Simulation summary

compound	symmetry	system	theory	mean atomic volume [Å³ per atom]	experimental value
Pt3Ga	P1	no spin	r2SCAN	15	Pt3Ga (P4/mbm): volume = 14.76 Å³/atom (diffraction)
BN	P-6m2	-	LDA	8	BN (F-43m): volume = 5.91 Å³/atom (diffraction)